Computed values

According to r²SCAN, A15 SnMo₃ (Pm3̄n) has a magnetization M of 0.00 Bohr magnetons per atom.
At the vdW-DF-C09 level, orthorhombic intermetallic TaW₃(010) surface (Cmmm) (9.0 Å film) shows a D(E) averaged from about 0.2 eV below to about 0.2 eV above E_F of 0.678 states/eV per atom.
At the r2SCAN+U+rVV10 level, orthorhombic CrSbO₄ (Cmmm) shows a theoretical minimum direct band gap of 1.73 eV.
According to an optimally tuned hybrid (PBE-based), Rb2AlS2I (Ama2) has an optimally tuned short-range exact-exchange fraction of 56.5 % and a WF spread Ω for the orbital used to tune the hybrid of 2.50 Å².
When HBO2 (cubic, P-43n) is measured, the density is 2.487 g/cm³ (single crystal). According to r²SCAN, HBO2 (C2) has a ρ_calc of 2.53 g/cm³ and an energy of cohesion of 5.50 eV/atom.
At the r²SCAN level, tetragonal sodium lutetium oxide NaLuO₂ (P4/mmm) shows a ρ_calc of 7.91 g/cm³, a signed distance to the hull of all other phases (positive above) of 565 meV/atom and an energy of cohesion of 5.24 eV/atom.
According to r²SCAN, MgV4O5 (C2/m) has a maximum local magnetic moment of 2.08 μB, a net magnetization of 0.00 T and an energy gain of the FM state over the most stable alternative spin configuration of -393.1 meV per magnetic atom.
According to PBEsol, tetragonal In₃P₂As (I4̄m2) has a bulk modulus B of 63 GPa.
According to r2SCAN+rVV10, Zr2Rh (I4/mmm) has a ρ_calc of 8.28 g/cm³, a signed distance to the hull of all other phases (positive above) of -12 meV/atom, an energy of cohesion of 6.51 eV/atom and a N(E_F) of 0.72 per eV per atom.
At the HSE06 level, hexagonal LiCsSO₄ (P6₃) shows a theoretical minimum direct band gap of 7.30 eV.
According to LDA, rhombohedral intermetallic MgZr (R3̄m) has a D(E) averaged from about 0.2 eV below to about 0.2 eV above E_F of 0.557 states/eV per atom and a ⟨v_F⟩ of 4.449 10⁵ m/s.
In the lab, unstrained Cu2O (cuprite, Pn-3m) shows a highest zone-centre phonon of 605 cm⁻¹ (single crystal, infrared reflectance with Kramers-Kronig transformation). At the PBE+D3(BJ) level, Cu2O (Pn-3m) (+1.5% uniaxial strain along [001]) (remark: without LO-TO splitting) shows a top zone-centre optical mode of 646 cm-1.
According to r²SCAN, orthorhombic potassium niobium oxide KNb₅O₁₃ (Pbcm) has an effective mass of electrons of 2.36 mₑ.
At the r2SCAN+rVV10 level, cubic cesium bismuth oxide Cs₃BiO₃ (P2₁3) shows a ρ_calc of 5.73 g/cm³, a signed distance to the hull of all other phases (positive above) of -106 meV/atom and an energy of cohesion of 3.46 eV/atom.
According to r2SCAN+U, TlMoF4 (P4/mmm) has a maximum local magnetic moment of 1.71 μB, a net magnetization of 0.00 T and an energy gain of the FM state over the most stable alternative spin configuration of -63.2 meV per magnetic atom.
According to HSE06, LuMgCuAs2 (P3m1) has a static dielectric constant of 20.3.